| formula | space group | observed | method | dν/dP of the highest-wavenumber mode [cm-1/GPa] | γ_i of the highest-frequency mode | lowest mode Grüneisen parameter γ_i, excluding modes below 50 cm-1 | K [GPa] |
|---|---|---|---|---|---|---|---|
| karrooite (magnesium dititanate) | Cmcm | bulk modulus 167 GPa (single crystal, high-pressure single-crystal X-ray diffraction to 8 GPa) | r²SCAN | 5.2 | 1.15 | -1.31 | 176 |